Computed values

crystal & symmetry & case & method & remark & result & experimental value \\
\hline
LiGaUBr6 & P-31c, #163 & - & r²SCAN+U & - & electron density of states mass 13 m_e; effective density of conduction states at 300 K 1.2e+21 per cm³; distance to the next conduction band of its spin 0.00 eV; distance to the conduction bottom of the other spin 1.09 eV; hole mass 1.0 m_e; hole density of states mass 0.68 m_e & - \\
Pd3PtSn & Pnma & - & r²SCAN & - & field gradient Vzz (Sn) 1.80 ×10²¹ V/m²; field gradient's asymmetry (Sn) 0.79 & - \\
LiIn2PS2 & I-4m2 & - & PET-OMat-S (machine-learned potential) & - & energy of formation -0.70 eV/atom & - \\
ordered Mg0.5Cd0.5Te & P3m1, #156 & holes & HSE06 + SOC & - & Seebeck coefficient at 600 K (doping 1e+18 per cm³) 564 μV/K; Seebeck coefficient at 600 K (doping 1e+19 per cm³) 370 μV/K; Seebeck coefficient at 600 K (doping 1e+20 per cm³) 196 μV/K; Seebeck coefficient at 600 K (doping 1e+21 per cm³) 63 μV/K & - \\
Hf4CoGa & I422, #97 & - & r²SCAN & - & net moment 0.09 μB/atom & - \\
Ba3PdAl10O20 & C2/m & holes & r²SCAN + SOC & - & Seebeck coefficient at 900 K (doping 1e+18 per cm³) 726 μV/K; Seebeck coefficient at 900 K (doping 1e+19 per cm³) 528 μV/K; Seebeck coefficient at 900 K (doping 1e+20 per cm³) 328 μV/K; Seebeck coefficient at 900 K (doping 1e+21 per cm³) 114 μV/K & - \\
NiPt5Te12 & C2/m & - & r²SCAN+rVV10 & - & net moment 0.00 μB/atom & - \\
InCrCl3 & Pm-3m, #221 & - & HSE & - & sizes of the largest moments within atomic spheres (Cr) 3.57 μB & - \\
Cu2CrS4 & I-42m, #121 & negative charge carriers (e⁻) & HSE06 + SOC & - & Seebeck coefficient at 900 K (doping 1e+18 per cm³) -326 μV/K; Seebeck coefficient at 900 K (doping 1e+19 per cm³) -605 μV/K; Seebeck coefficient at 900 K (doping 1e+20 per cm³) -416 μV/K; Seebeck coefficient at 900 K (doping 1e+21 per cm³) -228 μV/K & - \\
ScMgSn & I4/mmm, #139 & - & r²SCAN & - & volume 22.9 Å³/atom & - \\
1L-InSe on a Ti2CCl2 electrode & - & - & r²SCAN+rVV10 & - & unrelaxed work of separation 0.207 J/m²; spacing 3.441 Å; work function of the contact 4.865 eV; change of vacuum level on adding the sheet 0.061 eV & - \\
Ca4GeN4 & P21/c, #14 & Al incorporated on the Ge sublattice, at the allowed chemical potentials that minimize its formation energy & r²SCAN with HSE06 band edges & - & formation energy with Fermi level at valence band top (charge +3) 0.29 eV; formation energy with Fermi level at valence band top (charge +2) 0.19 eV; formation energy with Fermi level at valence band top (charge 0) 1.04 eV; formation energy with Fermi level at valence band top (charge -1) 1.90 eV & - \\
Nb3W2Mo3 & Immm, #71 & - & r²SCAN & - & volume 16.5 Å³/atom & - \\
TiTaNbIr & F-43m, #216 & (001) plane strained biaxially by -1% & PBEsol+DMFT & - & largest lasting moment of a d shell in the paramagnet 0.179 μB; largest instantaneous moment of a d shell 1.725 μB; mass enhancement of the quasiparticles 1.099 & - \\
Sr2Co3O5 & Immm, #71 & - & BEEF-vdW & - & density of states within about 0.2 eV of the Fermi level 0.778 states/eV per atom; spin polarisation near the Fermi level -66.45 %; largest spin moment on one atom 2.231 μB & - \\
In2Al3As4Bi & R3m, #160 & - & PET-OMAD-S (machine-learned potential) & - & lowest optical phonon at the zone centre (negative if imaginary) 28.51 cm⁻¹; mean lattice thermal conductivity at 300 K 6.517 W/(m K); lattice thermal conductivity across the c axis at 300 K 8.250 W/(m K); lattice thermal conductivity along the c axis at 300 K 3.049 W/(m K); mean lattice thermal conductivity at 300 K with a single isotope of each element 6.519 W/(m K) & - \\
ordered AgSn0.5Ge0.5S2 & Pmn21, #31 & Sn antisite on the Ge site, at the allowed chemical potentials that minimize its formation energy & r²SCAN with HSE06 band edges & - & formation energy with Fermi level at valence band top (charge 0) 0.26 eV; formation energy with Fermi level at valence band top (charge -1) 2.36 eV; formation energy with Fermi level at valence band top (charge -2) 3.93 eV & - \\
MnPdPt & P4/mmm, #123 & - & r²SCAN & - & largest atomic moment 4.15 μB; magnetisation 0.00 T; size of the spin polarisation at Fermi level 0.00 %; lead of parallel spins over the best other order -124 meV per magnetic atom & - \\
kagome-staircase nickel orthovanadate & - & - & vdW-DF2 & - & energy of formation -1.94 eV/atom & - \\
MgPt6Pd & Fm-3m, #225 & neutral H in an interstitial position, simulation box of 32 atoms & GGA-PBEsol & - & density of states within about 0.4 eV of the Fermi level 0.926 states/eV per atom & - \\
MgIn4Bi3 & P-1, #2 & - & r²SCAN+rVV10 & - & mean Bader basin volume (Mg) 8.6 Å³; mean Bader basin volume (In) 27.7 Å³; mean Bader basin volume (Bi) 37.0 Å³ & - \\
SiGe7 & P-4m2 & at 4 GPa & mBJ & - & theoretical smallest direct gap 1.122 eV & - \\
Ba2NbO3N & Immm & - & r²SCAN & - & quadrupole coupling size (Nb) 100 MHz; highest NQR line (Nb) 15.9 MHz; field gradient Vzz (N) -3.07 ×10²¹ V/m²; field gradient's asymmetry (N) 0.38; quadrupole coupling size (N) 1.52 MHz; highest NQR line (N) 1.29 MHz & - \\
manganese(III) oxide (Mn2O3) & Pbca, #61 & - & revPBE+D3 & D3 may have made this false & lattice constant a 9.461 Å; lattice constant b 9.420 Å; lattice constant c 9.422 Å & a = 9.405, b = 9.423, c = 9.416 Å (diffraction, on the paper's own axes) \\